| Crystal | Symmetry | System | Method | Remark | Result | measured |
|---|---|---|---|---|---|---|
| Ca2Sb2O7 | Imma | interstitial H | DD-RSH-CAM | further charges may be stable | transition level above valence band (+1/0) 5.41 eV; transition level below conduction band (+1/0) 0.02 eV | - |
| adamite (AsHO5Zn2) | - | - | r2SCAN shifted to the HSE06 gap | - | onset of direct absorption at 1 per μm 4.97 eV; calculated onset above band gap 0.80 eV; onset of direct absorption at 10 per μm 5.85 eV; direct absorption at 589 nm 0.00 per μm; efficiency of an ideal solar cell 0.5 μm thick by direct absorption 0.0 % | - |
| F2HLi | R-3m, #166 | - | DFT-LDA | doubtful: it includes the strain energy of another functional's geometry | formation energy -2.60 eV per atom | formation enthalpy -942.5 kJ/mol, or -2.442 eV/atom (298.15 K, National Bureau of Standards evaluation of thermochemical data) |
| PoS23Sn12 | P1, #1 | - | HSE06+D3 | - | calculated band gap 0.92 eV | - |
| CsMnO8Sn3 | P1, #1 | - | r2SCAN+U | - | field gradient Vzz (Cs) 6.02 ×10²¹ V/m²; field gradient's asymmetry (Cs) 0.74; quadrupole coupling size (Cs) 0.499 MHz; highest NQR line (Cs) 0.101 MHz; field gradient Vzz (Mn) -2.44 ×10²¹ V/m²; field gradient's asymmetry (Mn) 0.85 | - |
| P6/mmm TaB2(10-11) on I4/mmm Bi2O2Te(112) | - | - | r2SCAN+rVV10 | this method failed a lab check: work of separation | work of separation 0.92 J/m² | - |
| GeLa2Ru | P21/m, #11 | - | r2SCAN meta-GGA | - | quadrupole coupling size (Ge) 19.2 MHz; highest NQR line (Ge) 3.15 MHz | - |
| Ba3TiP3 | Cmce | - | r2SCAN+rVV10 | - | site moments (Ti) 0.43 μB | - |
| Au2InPtSr | Imm2, #44 | - | r2SCAN meta-GGA | metallic, and in good metals electrons carry most of the heat | bulk over shear modulus 4.57; longitudinal sound speed 3.06 km/s; transverse sound speed 1.26 km/s; mean sound speed 1.42 km/s; Debye temperature 150 K; minimum lattice thermal conductivity 0.39 W/(m K) | - |
| YbNi2Si2 | I4/mmm | - | HSE06 hybrid DFT | - | volume 15.0 Å³ per atom | - |
| Hg2AsBr | I-42d | - | r2SCAN+rVV10 | - | density 7.29 g/cm³; energy above competing phases 109 meV/atom; cohesive energy 1.67 eV/atom | - |
| Al2Ge2O7 | C2/c, #15 | Va_O, crystallographic site 4e, x/a = 0, y/b = 0.67, z/c = 0.25 | r2SCAN with HSE06 band edges | - | emission width at 300 K (hole capture at charge -1) 0.72 eV | - |
| MgZn3S4 | I-42m | N on S's site | HSE06 hybrid DFT | - | transition level above valence band (0/-1) 0.54 eV; transition level below conduction band (0/-1) 3.08 eV | - |
| PrCu3ScTc3O12 | P2/c | - | r2SCAN+U+rVV10 | - | bulk modulus 224 GPa | - |
| MgAg7Ga2Sn2 | Cmmm | - | r2SCAN meta-GGA | - | width of hyperbolic range 0.00 eV; mean interband ε2 from 800 to 2500 nm 39 | - |
| WMnIr6 | P4/mmm | - | r2SCAN meta-GGA | - | interband ε2 (0.5 eV) 85; interband ε2 (0.75 eV) 57; interband ε2 (1 eV) 41; interband ε2 (1.25 eV) 43; interband ε2 (1.5 eV) 37; interband ε2 (2 eV) 46 | - |
| amorphous Si42B29Ge18Al11 oxide | - | - | r2SCAN with HSE06's shift | a learned potential made the glass | calculated Tauc gap 6.283 eV; refractive index at 633 nm 1.513 | - |
| Ca3Cu2F2O4 | I4/mmm, #139 | - | r2SCAN meta-GGA | - | electron mass (in the ab plane) 0.71 m_e | - |
| GeSi5 | P3m1 | - | DFT (PBEsol) | - | volume 20.5 Å³ per atom | - |
| stishovite (O2Si) | - | uniaxial [100] strain of -3%, laterally clamped | non-SCC DFTB (tight binding) | - | energy relative to the unstrained cell 11.64 meV/atom; uniaxial stress, positive in tension -16.56 GPa | - |
| CuGaMgPt | F-43m, #216 | - | revTPSS | - | volume 14.3 Å³ per atom | - |
| SrPtSi2 | R-3m | - | r2SCAN meta-GGA | - | states at Fermi level with spin-orbit coupling 0.27 per eV per atom | - |
| Co3Fe8MnPt4 | P4mm, #99 | - | DFT (PBEsol) | - | density of states within about 0.4 eV of the Fermi level 0.976 states/eV per atom; spin polarisation near the Fermi level -30.12 %; largest spin moment on one atom 2.948 μB | - |
| CuHfPt2 | P4/mmm, #123 | - | r2SCAN meta-GGA | - | mean interband ε2 from 800 to 2500 nm 9.1 | - |
| Ca5(AsO4)3F | P-1 | - | r2SCAN meta-GGA | - | electronic permittivity 2.97; ionic permittivity 7.77; refractive index 1.72; birefringence 0.016; reflectance below the gap 0.071; electronic polarisability 26.5 Å³ per formula unit | Ca5(AsO4)3F (svabite, P63/m): refractive index 1.706 (single crystal, at 589 nm, in the basal plane, natural mineral, Harstig, minor P and OH) |
| Ca2Cl2HgO2 | C2/m, #12 | - | G0W0+BSE | - | binding energy of the lowest direct exciton 1.331 eV; energy of the lowest bright exciton 4.874 eV; refractive index at 589 nm with excitons 1.941 | - |
| Cu3AsSe4 | I-42m | +4.5% shear strain between [110] and [001] | DFT (PBEsol) | - | density of states within about 0.2 eV of the Fermi level 0.349 states/eV per atom; energy relative to the unstrained cell 4.477 meV/atom; shear stress 1.476 GPa | - |
| AgF8GaSr2 | C2/m, #12 | - | r2SCAN meta-GGA | - | highest polar longitudinal frequency 545 cm-1 | - |
| O6SnTa2 | P4, #75 | - | r2SCAN meta-GGA | - | bulk modulus 138 GPa | - |
| Ni3Fe | P63/mmc | - | LDA (VWN) | - | density of states within about 0.2 eV of the Fermi level 0.829 states/eV per atom; spin polarisation near the Fermi level -58.58 %; largest spin moment on one atom 2.749 μB | Ni3Fe (Pm-3m): ordered moment 2.97 μB (for Fe, neutron diffraction) |
| CsTlGeBr2Cl2 | I4mm | - | r2SCAN+rVV10 | - | nearest neighbours (Ge–Cl) 2.59 Å; nearest neighbours (Ge–Br) 2.62 Å; nearest neighbours (Tl–Br) 3.16 Å; nearest neighbours (Cs–Br) 3.50 Å | - |
| CaAgIrF6 | P-31c | - | r2SCAN meta-GGA | - | field gradient Vzz (F) 14.4 ×10²¹ V/m²; field gradient's asymmetry (F) 0.29 | - |